Computed values

compound, space group, case, functional, remark, result, measured
La4SiAs2Se, P2/m, -, r²SCAN+rVV10, -, mean imaginary dielectric constant ε₂ due to interband transitions at wavelengths of 800 to 2500 nm 14, -
Ta3VCr7Al, P3m1, -, r²SCAN, -, L* 82; CIELAB a* 0.00; b* -1; metric chroma C*_ab 1, -
CsErMnBr6, P312, -, r²SCAN+U+rVV10 shifted to the HSE06 gap, -, RI (long-wavelength limit) 1.74; high-frequency dielectric constant 3.03; refractive index at 589 nm 1.77; optical anisotropy Δn in the long-wavelength limit 0.009; optical birefringence at 589 nm 0.011; ν_d 31, -
RuO4, C2/c, -2% biaxial strain parallel to (100), G0W0+BSE, -, photon energy of the first optically allowed exciton resonance 3.740 eV, -
Y6SbAs2P3, C2/m, -, HSE06, -, theoretical electronic band gap 0.0 eV, -
CsLi2CeCl6, R-3, -, r²SCAN+U shifted to the HSE06 gap, -, RI (long-wavelength limit) 1.53; high-frequency dielectric constant 2.33; refractive index at 589 nm 1.54; optical anisotropy Δn in the long-wavelength limit 0.013; optical birefringence at 589 nm 0.014; ν_d 62, -
hexagonal ZnTe, P6_3mc, +2.4% biaxial (0001) strain at constant perpendicular cell length, evGW0@r²SCAN, -, theoretical electronic band gap 2.3 eV, "ZnTe (P63mc): band gap = 2.3 eV (nanostructure, micro-photoluminescence of single nanowires at room temperature)"
Cd2Sn2ZnSe5, R3m, -, PBEsol, -, atomic volume 29 Å^3/atom, -
Li4TcH5, I4/m, -, r²SCAN, -, E_f -0.4 eV/atom, -
T2-MgAl2C2, P-3m1, valence-band holes, r²SCAN+SOC, -, peak τ-scaled power factor σS²/τ at 300 K 21 ×10¹⁰ W/(m K² s); peak τ-scaled power factor σS²/τ at 600 K 38 ×10¹⁰ W/(m K² s); peak τ-scaled power factor σS²/τ at 900 K 59 ×10¹⁰ W/(m K² s), -
Ag2Si, P4/nmm, -, PBEsol, -, lowest zone-center optical phonon frequency (negative if imaginary) 43.19 cm^-1, -
RbTi2Br9, P2/c, Nb substitutional on Ti, HSE06, -, charge-state transition level (0/1+) referenced to the VBM 1.51 eV; donor ionization energy (0/1+) 1.19 eV; acceptor ionization energy (1-/0) 2.52 eV, -
film of tetragonal AlGaAs2(100) [zincblende (110)] on rhombohedral CuGaO2(01-12), -, -, r²SCAN+rVV10, -, W_sep 0.83 J m-2; shortest nearest-neighbour distance across the interface 1.84 angstrom; interfacial dipole energy 0.39 eV, -
Sr4MnFe3O12, Im-3m, -, r²SCAN+U, -, average QTAIM atomic volume of Sr 15.0 Å3; average QTAIM atomic volume of Mn 6.7 Å3; average QTAIM atomic volume of Fe 6.6 Å3; average QTAIM atomic volume of O 11.7 Å3, -
Pa6UN12, R-3, -, r²SCAN, -, electric field gradient (EFG) V_zz at protactinium nuclei 28.8 ×10²¹ V/m²; protactinium electric field gradient (EFG) asymmetry parameter 0.87; electric field gradient (EFG) V_zz at uranium nuclei 74.3 ×10²¹ V/m²; uranium electric field gradient (EFG) asymmetry parameter 0.00, -
C17H18O5, C2, -, r²SCAN+rVV10, -, atomic volume 9 Å^3/atom, -
amorphous W55Si21P24, -, -, r²SCAN, a learned potential made the glass, mass density (ρ) 12.590 g/cm3; mean coordination number 10.34; mean bond length 2.722 angstrom; energy of formation 0.035 eV/atom, -
MoSeS, P-6m2, temperature: 600 K, r²SCAN+rVV10, -, phonon thermal conductivity in the a direction inside one 100 nm grain 20 W/mK; b-axis κ_ph within one 100 nm crystallite 20 W/mK; lattice contribution to the thermal conductivity along c within one grain of size 100 nm 0.34 W/mK, -
BaScReO6, P312, -, r²SCAN+SOC, -, valence-band spin splitting 0.00 meV; linear-in-k valence-band spin-splitting parameter 0.07 eV Å; spin-orbit-induced spin splitting in the conduction band 0.00 meV; conduction-band spin-splitting coefficient α 0.08 eV Å, -
Bi8Rh8O27, R3m, -, r²SCAN, -, density of states at the Fermi level with spin-orbit coupling 0.42 per eV per atom, -
Y3Ir2PdAl3, P-62m, -, r²SCAN, -, spectral width of the indefinite-permittivity range 0.00 eV; mean imaginary dielectric constant ε₂ due to interband transitions at wavelengths of 800 to 2500 nm 40, -
Y3CoNi8, R-3m, -, r²SCAN, -, elastic constant C11 218 GPa; elastic constant C12 113 GPa; elastic constant C13 86.7 GPa; elastic constant C33 228 GPa; elastic constant C44 43.6 GPa; elastic constant C14 2.5 GPa, -
Rh7Ir4Pt, P-1, -, r²SCAN, -, density of states at the Fermi level with spin-orbit coupling 1.09 per eV per atom; atomization energy per atom with SOC 5.66 eV/atom, -
Mg2Zn3Al, R-3m, -1.6% biaxial strain parallel to (0001), HSE06, -, lowest zone-center optical phonon frequency (negative if imaginary) 74.97 cm^-1, -